First-principles data

La2PdPtZn (P2_1/m, No. 11) by r²SCAN -> electrons per atom (filled shells, Pt 5d) 8.9, band centre from the Fermi level (filled shells, Pt 5d) -3.63 eV, electrons per atom (filled shells, Zn 3d) 10, band centre from the Fermi level (filled shells, Zn 3d) -7.32 eV
FeO11P4 (P-1, No. 2) by HSE -> sizes of the largest moments within atomic spheres (Fe) 3.48 μB
PtRuTiZn (F-43m, No. 216) by r²SCAN -> electrons per atom (filled shells, Ti 3d) 2.8, band centre from the Fermi level (filled shells, Ti 3d) -2.98 eV, electrons per atom (filled shells, Ru 4d) 7.6, band centre from the Fermi level (filled shells, Ru 4d) -2.55 eV, electrons per atom (filled shells, Pt 5d) 9.0, band centre from the Fermi level (filled shells, Pt 5d) -4.51 eV
YMn2Sn2 (I4/mmm) by PET-OMat-S (machine-learned potential) (remark: not the ground state) -> formation energy -0.17 eV/atom
W3Te2Se4 (P-6m2), interstitial Te, in the growth that favours it most by r²SCAN+rVV10 with HSE06 band edges (remark: further charges may be stable) -> formation energy with Fermi level in mid gap 1.65 eV
Cu2Zn3Zr (P6/mmm, No. 191) by r²SCAN -> electron phonon coupling lambda 0.49, three lowest branches share of lambda 60 %, superconducting temperature 0.68 K, superconducting temperature anisotropic 0.79 K, superconducting temperature by McMillan's formula 0.79 K, superconducting temperature by Allen and Dynes formula 0.80 K
CrF5V (C2/c, No. 15) by r²SCAN+U and HSE06 -> electronic permittivity 2.44, ionic permittivity 4.18, refractive index 1.56, birefringence 0.084, reflectance below the gap 0.048, electronic polarisability 7.08 Å³ per formula unit
SrCu2P2 (P4/nmm) by r²SCAN -> mean interband ε2 from 800 to 2500 nm 16
BiErO9W2 (Pnma, No. 62) by GGA-PBEsol -> volume 13.5 Å³/atom; vs experiment: volume 13.79 Å³/atom (293 K, diffraction)
F6In2Pd (Fm-3m, No. 225) by DFT-LDA -> elastic constant C44 4.91 GPa, Poisson's ratio (Hill average) 0.413, longitudinal speed of sound in a polycrystal 2.685 km/s, transverse speed of sound in a polycrystal 1.034 km/s, elastic Debye temperature 140.5 K
rhodium monotelluride (10-10)/silver subfluoride (10-10) by r²SCAN+rVV10 -> work of separation 1.26 J/m², shortest distance across 2.71 Å, contact potential -0.13 eV
Li3PaS4 (P2/c, No. 13), thorium substitutional on protactinium (ThPa) by the study of a defect (r²SCAN, along one configuration coordinate) -> width of the defect's emission band at half its height, at 300 K 0.49 eV, defect's Huang-Rhys factor 21.6
Ce2RbSe3 (P6_3/mmc, No. 194) by HSE -> calculated band gap 0.00 eV
stannite-type Cu2S4SnZn, copper vacancy defect (VCu), at the defect's most favorable μ limit by r²SCAN with HSE06 band edges -> formation energy with Fermi level at valence band top (charge 0) 1.02 eV, formation energy with Fermi level at valence band top (charge -1) 1.09 eV
GePb3Tm5(10-10) surface (P6_3/mcm, No. 193) by GGA-PBEsol -> work function 4.32 eV
CoNiO6Te (P4_2nm, No. 102) by r²SCAN+U -> energy above hull 48 meV/atom, density 6.27 g/cm³, formation energy with spin-orbit coupling -1.097 eV/atom